- wurtzite cadmium telluride [P6₃mc], [11-20], [1-100] shear strain component = +3%: DFT-HSE06 computed band gap 1.48 eV; vs measured: CdTe (P63mc): band gap 1.47 eV (film, UV-Vis absorption)
- La₅In₂Te₂ [Cmce]: r2SCAN+rVV10 net moment 0.31 μB/atom
- SrHfTiIr2 [I-4m2]: DFT-r2SCAN absorption of a small sphere in water (400 to 700 nm) 14 μm²/μm³, absorption of a small sphere in water (700 to 1350 nm) 6.9 μm²/μm³
- Fe₂As (diiron arsenide) [P4/nmm]: revTPSS spin moment of Fe 1.96 μB; vs measured: ordered moment 1.28 μB (Cu2Sb type, for Fe, M(I) site)
- ScZnGe [P6₃/mmc]: DFT-r2SCAN mean interband ε2 from 800 to 2500 nm 25
- Ti2Mo2Ni [I4/mmm]: DFT-r2SCAN unscreened plasma energy of free electrons 4.34 eV, least unscreened plasma energy over polarisations 3.28 eV, lowest plasmon 12.46 eV, sunlight absorbed by an opaque piece 37 %, daylight through a 10 nm film 14 %, width of hyperbolic range 0.00 eV
- Y4PdZn [F-43m], (331) surface: DFT-r2SCAN surface energy 1.17 J/m2
- Ta4SiP [P4/mcc]: DFT-r2SCAN plasma frequency 3.82 eV, rms Fermi velocity 3.77 ×10⁵ m/s, resistivity times mean free path 15.3 ×10⁻¹⁶ Ω m², lowest plasma frequency 3.73 eV, highest plasma frequency 3.99 eV, resistivity times mean free path along best axis 14.5 ×10⁻¹⁶ Ω m²
- Hf₄RuRh₃(100) surface [I4/mmm], 6.8 Å thin film: DFT-r2SCAN density of states within about 0.2 eV of the Fermi level 0.706 states/eV per atom
- Sr₃GaO [Pm-3m], neutral Nᵢ, 40 atoms/cell: DFT-r2SCAN largest shift of a host atom 0.357 Å
- Tl2CeScTe4 [P2/m]: r2SCAN+rVV10 shifted to the HSE06 gap computed onset above band gap 0.88 eV, onset of direct absorption at 10 per μm 2.27 eV, direct absorption at 589 nm 6.7 per μm, efficiency of an ideal solar cell 0.5 μm thick by direct absorption 13.4 %
- YRh₂GeSi [I4mm]: DFT-r2SCAN volume 16.8 Å³/atom